Simulation summary

[PBE0] Tl4PbTe3 (space group I4/mcm): calculated bandgap = 0.9 eV; vs measured: band gap = 0.19 eV (tetragonal, single crystal, ellipsometry / UV-vis diffuse reflectance)